{"compound": "LiIrBi2O6", "space_group": "R3", "method": "GGA-PBEsol", "bulk modulus [GPa]": 72}
{"compound": "ferroelectric sodium nitrite", "method": "optB88-vdW", "bulk modulus [GPa]": 30, "experiment": "bulk modulus 21.9 GPa (single crystal, diamond-anvil single-crystal XRD)"}
{"compound": "La7IrPt4", "space_group": "Cm, monoclinic", "method": "r²SCAN", "bulk modulus [GPa]": 58}
{"compound": "BaCo2GeP", "space_group": "I4mm, tetragonal", "method": "r²SCAN", "bulk modulus [GPa]": 86}
{"compound": "Hf2CS MAX phase", "method": "PET-MAD-S 1.6 (machine-learned potential)", "bulk modulus [GPa]": 166}
{"compound": "IrGe2", "space_group": "Fm-3m, cubic", "method": "r²SCAN", "bulk modulus [GPa]": 157}
{"compound": "MnFe8Pt3Pd4", "space_group": "P4mm, tetragonal", "method": "r²SCAN", "bulk modulus [GPa]": 182}
{"compound": "VFe2AlB4", "space_group": "Pmmm, orthorhombic", "method": "r²SCAN", "bulk modulus [GPa]": 242}
{"compound": "ilmenite-type lithium niobate", "method": "r²SCAN", "bulk modulus [GPa]": 91, "experiment": "LiNbO3 (R3c): bulk modulus 112 GPa"}
{"compound": "Mg2Al2SiO5(OH)4", "space_group": "P21", "method": "r2SCAN+rVV10", "bulk modulus [GPa]": 85}
{"compound": "ScCuAuGa", "space_group": "F-43m, cubic", "method": "r²SCAN", "bulk modulus [GPa]": 121}
{"compound": "Ba2ZrMoO6", "space_group": "I4/mmm, tetragonal", "method": "r2SCAN+U", "bulk modulus [GPa]": 169}
{"compound": "NiPtSnO6", "space_group": "P4_2nm, tetragonal", "method": "r2SCAN+U", "bulk modulus [GPa]": 160}
{"compound": "Pt3PbSnSe2", "space_group": "R-3m, rhombohedral", "system": "spin-unpolarized", "method": "r2SCAN+rVV10", "bulk modulus [GPa]": 79}
{"compound": "Zr5TaRu4", "space_group": "P4/mmm, tetragonal", "method": "r²SCAN", "bulk modulus [GPa]": 178}
{"compound": "delta-GaSe", "space_group": "P63mc", "method": "r2SCAN+D4", "bulk modulus [GPa]": 31, "experiment": "GaSe (P-6m2): bulk modulus 35.5 GPa (synchrotron X-ray diffraction in a diamond anvil cell)"}